First-principles data

compound & symmetry & case & theory & remark & result & expt. \\
\hline
Ta2GaC & R-3m & - & r2SCAN & - & unscreened plasma energy of free electrons 5.37 eV; least unscreened plasma energy over polarisations 5.18 eV; lowest plasmon 19.71 eV; sunlight absorbed by an opaque piece 42 %; daylight through a 10 nm film 28 %; width of hyperbolic range 0.00 eV & - \\
a-In0.55Zn0.31Al0.14O1.345 & - & - & r2SCAN+rVV10 & a learned potential made the glass & density 6.105 g/cm³; Young's modulus 107.125 GPa; mean coordination of the cations 5.047; mean bond length 2.070 Å; formation energy -1.920 eV/atom & - \\
Ag2CuIn4 & C2/m & - & LDA & - & density of states within about 0.2 eV of the Fermi level 0.379 states/eV per atom & - \\
Sn2H2Cl4 & P21/c & +2% (001) biaxial strain & rev-vdW-DF2 & - & calculated smallest direct gap 3.199 eV & - \\
InAsSb (Sb fraction 0.875)/indium antimonide heterojunction, strained to In0.625Ga0.375Sb (110) & - & - & HSE06+SOC & a layer has next to no gap & electron barrier from the first layer into the second 0.211 eV & - \\
2H-WSe2 & - & interstitial F (F_i), optimal growth conditions for forming the defect & r2SCAN+rVV10 with HSE06 band edges & - & formation energy with Fermi level at valence band top (charge +1) 2.73 eV; formation energy with Fermi level at valence band top (charge 0) 2.25 eV; formation energy with Fermi level at valence band top (charge -1) 2.34 eV & - \\
ordered GaSb0.75As0.25 & P-43m & - & r2SCAN+rVV10 & - & field gradient Vzz (Ga) 0.84 ×10²¹ V/m²; field gradient's asymmetry (Ga) 0.00; quadrupole coupling size (Ga) 3.49 MHz; highest NQR line (Ga) 1.74 MHz; field gradient Vzz (Sb) -2.65 ×10²¹ V/m²; field gradient's asymmetry (Sb) 0.00 & - \\
Ba2CaMg & Imm2 & - & r2SCAN & - & volume 48.1 Å³ per atom & - \\
BaSe3 & P21212 & - & r2SCAN+rVV10 & - & volume 30.1 Å³ per atom & BaSe3 (P-421m): volume = 28.15 Å³/atom (diffraction) \\
Lu2O2(O2) & C2/m & - & Boltzmann equation in r2SCAN & - & share of the lattice thermal conductivity that is tunnelling between modes at 300 K by the Boltzmann equation in r2SCAN 0.75 %; ratio of the best direction's lattice thermal conductivity to the worst's at 300 K by the Boltzmann equation in r2SCAN 1.25; lattice thermal conductivity in its worst direction at 300 K by the Boltzmann equation in r2SCAN 18.12 W/(m K); mean width of the phonons, as a share of their frequency, at 300 K by the Boltzmann equation in r2SCAN 1.12 %; mean lattice thermal conductivity in r2SCAN at 300 K 20.8 W/(m K) & - \\
beta-HgS & F-43m & (001) plane strained biaxially by +3%, remaining dimensions unchanged & PBEsol & without LO-TO splitting & highest zone-center phonon frequency 147 cm⁻¹ & HgS (F-43m): highest zone-centre phonon = 177 cm⁻¹ (film, optical spectra) \\
La3ScSb5 & P63/mcm & - & r2SCAN+rVV10 & - & band centre from the Fermi level (filled shells, Sb 5s) -8.91 eV; electrons per atom (filled shells, Sb 5p) 3.5; band centre from the Fermi level (filled shells, Sb 5p) -2.14 eV & - \\
Co5CuGa4 & P4/mmm & (110) surface, 8.0 Å film & HSE12s & - & calculated band gap 0.00 eV & - \\
PdNb2S6 & C2/m & uniaxial [010] strain of +2%, laterally clamped & rVV10 & - & density of states within about 0.2 eV of the Fermi level 0.140 states/eV per atom; energy relative to the unstrained cell 3.820 meV/atom; uniaxial stress, positive in tension 3.111 GPa & - \\
Y2IrSn & P21/m & - & r2SCAN & - & absorption of a small sphere in water (400 to 700 nm) 17 μm²/μm³; absorption of a small sphere in water (700 to 1350 nm) 5.7 μm²/μm³ & - \\
RbICl2 & R-3m & - & LDA & - & elastic constant C13 12.98 GPa; elastic constant C33 27.06 GPa; elastic constant C44 9.89 GPa; Poisson's ratio (Hill average) 0.317; longitudinal speed of sound in a polycrystal 2.727 km/s; transverse speed of sound in a polycrystal 1.413 km/s & - \\
CaAu2GaAl & I-4m2 & - & r2SCAN & - & quadrupole coupling size (Ga) 5.04 MHz; highest NQR line (Ga) 2.52 MHz; field gradient Vzz (Al) -0.94 ×10²¹ V/m²; field gradient's asymmetry (Al) 0.00; quadrupole coupling size (Al) 3.34 MHz; highest NQR line (Al) 1.00 MHz & - \\
Co3Si7 & Im-3m & - & r2SCAN & - & shear modulus 121 GPa; Young's modulus 299 GPa & - \\
Ge3BiGaTe6 & R3m & - & vdW-DF3-opt1 & - & density of states within about 0.4 eV of the Fermi level 0.345 states/eV per atom & - \\
ordered Cs0.5Rb0.5AuO2 & Amm2 & at p = 3 GPa & r2SCAN & without LO-TO splitting & highest zone-center phonon frequency 624 cm⁻¹ & - \\
Sr3Co(CN)3 & P63/m & S on N's site & r2SCAN with HSE06 band edges & further charges may be stable & unpaired electrons (charge +1) 0.00; unpaired electrons (charge -1) 0.00; unpaired electrons (charge -2) 1 & - \\
La4Pt3Zn & Pmm2 & - & PBEsol & - & formation energy -0.90 eV per atom & - \\
InAlO3(11-20) slab & R3c & thickness t = 7.7 Å & PBEsol+D3(BJ) & - & surface ionization energy 6.59 eV & - \\
Ti2NbIr & P42/mmc & - & r2SCAN & - & mean Bader basin volume (Ti) 11.3 Å³; mean Bader basin volume (Nb) 15.4 Å³; mean Bader basin volume (Ir) 26.5 Å³ & - \\
GeO2 & Ima2 & +2% uniaxial strain along [100], other dimensions held & PBEsol & - & lowest optical phonon at the zone centre (negative if imaginary) 78.80 cm⁻¹; mean electronic relative permittivity 2.465; long-wavelength refractive index (mean over directions) 1.570 & unstrained GeO2 (P42/mnm): electronic permittivity = 4.1 (in the basal plane); unstrained GeO2 (amorphous): refractive index = 1.608 (at 589 nm, 293 K) \\
SrNbO2N & Ima2 & holes & r2SCAN+SOC & - & Seebeck coefficient at 300 K (doping 1e+18 per cm³) 677 μV/K; Seebeck coefficient at 300 K (doping 1e+19 per cm³) 479 μV/K; Seebeck coefficient at 300 K (doping 1e+20 per cm³) 284 μV/K; Seebeck coefficient at 300 K (doping 1e+21 per cm³) 108 μV/K & - \\
ordered AgIn0.5Al0.5Te2 & I-4 & - & r2SCAN & - & band gap at 300 K in r2SCAN+rVV10 1.01 eV & - \\
LaPtCuGe2 & P4/nmm & - & r2SCAN & - & resistivity times mean free path along worst axis 22.9 ×10⁻¹⁶ Ω m² & - \\
Sr2Ca3Rh2 & C2/m & - & r2SCAN & - & width of hyperbolic range 0.00 eV; mean interband ε2 from 800 to 2500 nm 24 & - \\
Chevrel phase CaMo6S8 & - & - & r2SCAN & - & density 5.17 g/cm³ & - \\
Ir2RhPt & P4/mmm & neutral Pt-on-Ir antisite, 32-atom cell, from the pure elements & PBEsol & - & formation energy -0.12 eV & - \\
AlGe2 & I41/amd & dilute Ga solute & r2SCAN & - & heat of solution of Ga -0.12 eV; heat of solution of Ga at saturation -0.12 eV; change of volume by one atom of Ga -1.5 Å³; excess of the heat at saturation over that from the element 0.00 eV & - \\